{"formula": "ZnMoO4·H2O", "sg": "P-1", "xc": "PBEsol", "calculated minimum vertical gap between the valence and conduction bands [eV]": 3.59}
{"formula": "AgHoTe2", "sg": "P-42_1m", "xc": "phonons at Γ and the response to a field (PBEsol)", "zero-frequency dielectric constant ε(0) given to AMSET": 19.3, "effective polar phonon frequency in energy units [meV]": 17}
{"formula": "Sn3O(PO4)F", "sg": "P3", "xc": "HSE06", "calculated minimum vertical gap between the valence and conduction bands [eV]": 3.34, "expt.": "Sn3O(PO4)F (P21/c): band gap 3.62 eV (powder, 295 K, diffuse reflectance)"}
{"formula": "CsPaS3", "sg": "Cmcm", "xc": "r2SCAN+rVV10", "V/N [A^3/atom]": 30.0}
{"formula": "BaAgCoF6", "sg": "R3", "case": "non-spin-polarized", "xc": "r2SCAN+U", "V/N [A^3/atom]": 13.8}
{"formula": "KTaO3", "sg": "Pm-3m", "case": "at 5 GPa", "xc": "LAK", "V/N [A^3/atom]": 12.6, "expt.": "KTaO3 (Pm-3m) at ambient pressure: volume 12.69 Å³/atom (298 K, diffraction)"}
{"formula": "SrHgSn", "sg": "P6_3mc", "xc": "PBEsol", "phonon contribution to the resistivity at room temperature along the best-conducting axis [uOhm cm]": 56.52, "maximum-to-minimum directional resistivity ratio": 1.83, "phonon-limited electrical resistivity at 77 K from the Ziman formula [uOhm cm]": 14.51, "phonon-limited temperature coefficient of resistivity α (300 K) [% per K]": 0.342, "Drude relaxation time at room temperature [fs]": 26.8, "Drude plasma frequency ωp from PBEsol [eV]": 1.66}
{"formula": "AgPN2", "sg": "I-42d", "xc": "r2SCAN", "net magnetic moment μ [μ_B/atom]": 0.00}
{"formula": "LiCdPO4", "sg": "I-4", "xc": "r2SCAN+rVV10", "enthalpy of formation [eV per atom]": -2.23}
{"formula": "Tl2PbSnS4", "sg": "P2_1", "xc": "r2SCAN+rVV10", "shear modulus [GPa]": 9, "elastic modulus (E) [GPa]": 26}
{"formula": "UNpO2F4", "sg": "Pmc21", "xc": "r2SCAN+rVV10", "maximum local magnetic moment [μB]": 2.70, "Js [T]": 0.61, "energetic preference for ferromagnetism over the lowest-lying alternative ordering [meV per magnetic atom]": 4}
{"formula": "Ca2ZnN2", "sg": "I4/mmm", "xc": "GLLB-SC", "remark": "doubtful", "electron effective mass [mₑ]": 1.33}
{"formula": "Li6Mg5In4Cl20", "sg": "P2_1/c", "xc": "the Bethe-Salpeter equation (on r2SCAN's bands)", "BSE binding energy of the lowest singlet exciton [eV]": 0.483, "energy of the first bright exciton relative to the lowest singlet exciton [meV]": 0.000, "splitting between the lowest singlet and the first non-dark singlet [meV]": 0.000}
{"formula": "CsRbHfCl6", "sg": "F-43m", "xc": "HSE06", "calculated Eg [eV]": 5.55}
{"formula": "CdPoO3", "sg": "P213", "xc": "HSE06", "calculated Eg [eV]": 3.73}
{"formula": "NbMoTe3I", "sg": "P3m1", "xc": "HSE06", "calculated Eg [eV]": 0.67}
{"formula": "Al2BAs2O8(AsO4)", "sg": "C2", "xc": "r2SCAN", "net magnetic moment μ [μ_B/atom]": 0.00}
{"formula": "Ti2InN MAX phase", "xc": "r2SCAN", "bulk modulus [GPa]": 150}
{"formula": "ordered CsGe0.5Si0.5", "sg": "C2", "xc": "r2SCAN", "density ρ [g/cm³]": 3.77, "signed distance to the hull of all other phases (positive above) [meV per atom]": 10, "cohesive energy Ec [eV per atom]": 2.71}
{"formula": "PICl6", "sg": "P-421m", "xc": "r2SCAN+D4", "enthalpy of formation [eV per atom]": -0.69}
{"formula": "Li2HgO2", "sg": "I4/mmm", "xc": "r2SCAN+rVV10", "electron density-of-states effective mass [mₑ]": 4.46, "electron effective mass in the lightest direction [mₑ]": 0.69, "heaviest principal electron mass [mₑ]": 45.15, "vertical energy gap from the conduction band edge to the next band up [eV]": 1.98, "valence-band DOS effective mass [mₑ]": 3.77, "smallest principal effective mass of holes [mₑ]": 0.97}
{"formula": "2H-SiC", "sg": "P63mc", "case": "+1.6% biaxial strain in the (0001) plane", "xc": "PBE+D3(BJ)", "V/N [A^3/atom]": 10.7, "expt.": "unstrained SiC (P63mc): volume 10.34 Å³/atom (diffraction)"}
{"formula": "Gd4Fe9Co5", "sg": "R-3m", "xc": "PBE", "V/N [A^3/atom]": 15.1}
{"formula": "CaO", "xc": "GW (G0W0 from LDA)", "calculated Eg [eV]": 6.10, "expt.": "band gap 6.9 eV (rocksalt)"}